Computed values

Crystal	Space group	System	experiment	Functional	Remark	Result
tetragonal IrCrGaO₆	P4₂nm, #102	-	-	DFT-HSE06	-	computed band gap 0.8 eV
triclinic Nb₃Sc₁₁O₂₄	P1, #1	Nb antisite on the Sc site, Wyckoff site 1a, x = 0.18, y = 0.36, z = 0.88	-	r2SCAN with HSE06 band edges	further charges may be stable	transition level above valence band (+2/+1) 3.70 eV; transition level above valence band (+1/0) 4.14 eV; transition level below conduction band (+1/0) 0.66 eV
K2C2O4	Pbam	-	formation enthalpy = -1347 kJ/mol (powder, 298.15 K, solution calorimetry)	DFT-r2SCAN	-	formation energy -1.7 eV/atom
trigonal ScBa₃Sb₂O₉	P-3m1, #164	-	-	DFT-r2SCAN	-	reflectance (450 nm) 12 %; reflectance (550 nm) 10 %; reflectance (633 nm) 13 %; reflectance (650 nm) 14 %
monoclinic Ni₈Ca₃LiO₁₆	Pm, #6	(001) facet	-	DFT-r2SCAN	-	surface energy 1.1 J/m2
orthorhombic MnTi₄N₂	Cmcm, #63	-	-	DFT-r2SCAN	-	elastic constant (C11) 348 GPa; elastic constant (C12) 101 GPa; elastic constant (C13) 69.3 GPa; elastic constant (C22) 336 GPa; elastic constant (C23) 107 GPa; elastic constant (C33) 329 GPa
monoclinic ZnSrF₄	P2₁/c, #14	-	-	DFT-r2SCAN	-	shear modulus 30.4 GPa; Young's modulus 81.0 GPa; Poisson ratio 0.33; density 4.61 g/cm³; hydrostatic bulk modulus 79.1 GPa; universal anisotropy index 0.84
orthorhombic Ni₃Rh₂	Immm, #71	biaxially strained by -1.5% in the (100) plane	-	DFT-r2SCAN	-	longest distance from Ni to its first shell of neighbours 2.639 Å; strain normal to the (100) plane 1.219 %